First-principles data

PBEsol, on the structure from r2SCAN, of the electrons alone, at long wavelengths gives pyrochlore La2Hf2O7 [Fd-3m] a refractive index in PBEsol of 2.166 and a birefringence in PBEsol of 0.000. PBEsol, on the structure from r2SCAN+U, of the electrons alone, at long wavelengths predicts that NaMnF3 [Pnma] has a refractive index in PBEsol of 1.619 and a birefringence in PBEsol of 0.015. As measured, NaMnF3 (Pnma) has a refractive index of 1.425 (powder, at 589 nm, grain immersion in white light).